Simulation summary

Sc2 Se2 Te1 (Immm), (100) biaxial strain, ε = +0.5% by TASK -> calculated lowest direct band-gap energy E<sub>dir</sub> 1.973 eV
As1 Si1 Te3 (R-3) by r2SCAN+SOC (remark: The undoped crystal's own electrons and holes change the coefficient by 10 μV/K or more up to 10¹⁸ per cm³ at 600 K and up to 10¹⁹ at 900 K, and the second set's often at heavier doping and lower temperature too. Those values hang on the gap, and on giving electrons and holes the same relaxation time. r2SCAN usually makes a gap too narrow. HSE06 gives these bands a gap of 0.89 eV) -> thermoelectric power of the undoped crystal at 600 K -249 μV K⁻¹, thermoelectric power of the undoped crystal at 900 K -81 μV K⁻¹
Fe2VO3(PO4) (Cm) by r2SCAN+U and HSE06 (remark: has imaginary modes) -> optical permittivity ε<sub>opt</sub> 4.24, refr. index 2.06, birefringence 0.157, sub-gap reflectivity R 0.120, α<sub>e</sub> 15.8 Å³ per formula unit, maximum polar-mode LO frequency ω<sub>LO</sub> 1142 cm-1
LaIn(AsO4)2 (I-4) by DFT-HSE06 -> calculated band gap E<sub>g</sub> 3.8 eV
Mn2 Pu1 (R-3m) by DFT-r2SCAN -> imaginary part of the dielectric constant due to interband transitions at 3 eV 14, imaginary part of the dielectric constant due to interband transitions at 5 eV 8.1
Cu2 Ga1 Zn4 (I4/mmm) by r2SCAN-L (remark: doubtful: it includes the strain energy of another functional's geometry) -> enthalpy of formation 0.1 eV/atom
Al6 La1 Rh1 (P4/mmm) by anisotropic Eliashberg theory in r2SCAN -> anisotropic Eliashberg T<sub>c</sub> (r2SCAN, with any spin-orbit correction) 0.0 K
Na3 O4 Sb1 (P-43n) by DFT-r2SCAN -> hole conductivity effective mass (directional harmonic mean) 3.170 m_0
Cr1 Se4 Te1 (P2/m), 600 K by r2SCAN+rVV10 -> third-order anharmonic force in classically sampled thermal configurations as a percent of the harmonic force 23, four-phonon scattering as a percentage of all scattering of heat-carrying phonons 9, percentage contribution of tunneling to thermal conductivity 2
BaGaSnH (P3m1), H vacancy, in equilibrium with the phases into which the crystal would decompose by r2SCAN with HSE06 band edges -> ΔE<sub>f</sub>(q = +1) with the Fermi energy at the VBM -0.15 eV, ΔE<sub>f</sub>(q = 0) with the Fermi energy at the VBM 0.21 eV, ΔE<sub>f</sub>(q = -1) with the Fermi energy at the VBM 0.79 eV
K2 Ni1 Zn6 (P321) by DFT-r2SCAN -> spin polarization of the current (negative for minority spin) 0.00 %, max. eigenvalue of the ω<sub>p</sub> tensor 4.83 eV, ρλ product 21.2 10⁻¹⁶ Ω m², product of bulk resistivity and mean free path along the most favourable axis 14.5 10⁻¹⁶ Ω m², rms electron velocity at the Fermi level 6.20 10⁵ m/s
cubic TiO by DFT-r2SCAN -> incompressibility 186 GPa
Al3 Hf1 Ni4 (R-3m) by DFT-r2SCAN -> mean net atomic charge of Hf from Bader analysis 1.53 e, mean net atomic charge of Ni from Bader analysis -1.63 e, mean net atomic charge of Al from Bader analysis 1.66 e
Eu2ZnO2BrCl (I4mm) by DFT-HSE06 -> calculated band gap E<sub>g</sub> 2.3 eV
C<sub>12</sub>H<sub>11</sub>CuIN<sub>3</sub>S<sub>2</sub> (P-1) by DFT-HSE06 -> calculated smallest direct gap 2.78 eV, calculated energy gap including spin-orbit interaction 2.71 eV, calculated E<sub>g</sub>^dir (with SOC) 2.73 eV
Ag0.875Cu0.125InSe2 (I-42d), random alloy by r2SCAN+rVV10 -> mixing enthalpy 2.6 meV/atom, Ω (regular solution model) 0.094 eV per shared site, theoretical density 5.74 g/cc, volume in excess of the Vegard's law prediction -0.1 %
W (P6/mmm) by r2SCAN+rVV10 -> calculated band gap E<sub>g</sub> 0.0 eV [observed: W (Im-3m): band gap = 0 eV (a metal, no gap)]
BiGa2AlSe6 (C2/c) by r2SCAN+rVV10 -> rms vibrational amplitude of bismuth along a single axis at T = 0 K 0.040 Å, rms vibrational amplitude of gallium along a single axis at T = 0 K 0.048 Å, rms vibrational amplitude of aluminum along a single axis at T = 0 K 0.055 Å, rms vibrational amplitude of selenium along a single axis at T = 0 K 0.048 Å
La2Pd3Ga4Al (P-4m2) by DFT-r2SCAN -> Re(ε) at 633 nm -6.0, imaginary dielectric function ε<sub>2</sub>(633 nm) 16
Ca6Pb2ON (Fm-3m) by revTPSS -> net magnetization 0.0 μB/atom
Ir1 Se1 Si1 (P2<sub>1</sub>/c), 600 K by DFT-r2SCAN -> lattice thermal conductivity 12 W/mK, lattice thermal conductivity κ<sub>pure</sub> of isotopically pure material 12 W/mK, polycrystalline lattice thermal conductivity (100 nm grain size) 6.6 W/mK, phonon thermal diffusivity 5.1 mm²/s, heat capacity at constant volume (C<sub>v</sub>) 2.31 MJ/(m³ K), anharmonic phonon line width in % of frequency (heat-capacity-weighted average) 0.92
Cl2 F2 K1 Rb1 (I4mm) by DFT-HSE06 -> calculated band gap E<sub>g</sub> 4.5 eV
As1 In4 N1 P2 (Pmm2) by GFN1-xTB (tight binding) -> incompressibility 64 GPa
C<sub>13</sub>H<sub>13</sub>NO<sub>2</sub>S (P-1) by r2SCAN+rVV10 -> effective hole mass along a direction tilted 8° from the normal to the a–b plane 14 m_0, hole effective mass at 17 degrees from the direction perpendicular to the bc plane 44 m_0
As1 Cs1 S2 (R-3m) by MACE-MPA-0 (machine-learned potential) -> lowest optical phonon frequency at Γ (imaginary shown as negative) -99.08 cm-1
Na1 O4 Pb1 Sm1 (P4<sub>1</sub>22), (101) surface by DFT-r2SCAN -> γ<sub>surf</sub> 0.9 J/m^2
Cu14 Ga1 Ge1 (Amm2) by DFT-r2SCAN -> shear modulus G 45 GPa, elastic modulus (E) 123 GPa
Cl3 Cs1 I1 In2 Tl1 (P1), P1 ordering, 45% unlike pairs by HISS (remark: doubtful: it includes the strain energy of another functional's geometry) -> relative energy E<sub>rel</sub> (reference: Pm ordering) -21.91 meV/atom
ZrMnSi2 (Immm), (103) surface, ending in half a plane of ZrSi2 over half a plane of Mn, half a plane of ZrSi2 and 2 Si by DFT-r2SCAN -> WF 4.1 eV
C17H15N3O4S (P-1), Cl on O's site, site 2i at 0.48 0.56 0.74 by r2SCAN+rVV10 with HSE06 band edges -> 0–0 transition energy for electron capture starting from charge state +1 2.42 eV, Franck–Condon relaxation energy on electron trapping by the +1 charge state 0.27 eV, average phonon energy for electron capture in charge state +1 113 meV, E<sub>em</sub> (radiative e⁻ capture, initial charge +1) 2.15 eV, emission bandwidth at room temperature for electron capture by a center of charge +1 0.42 eV
Cd1 Mg2 Se2 Te1 (Cmc2<sub>1</sub>) by DFT-HSE06 -> calculated band gap E<sub>g</sub> 2.8 eV
Ca1 F2 (Fm-3m), vacancy on the Ca sublattice by DFT-HSE06 -> emission bandwidth at room temperature for electron capture by a center of charge -1 1.17 eV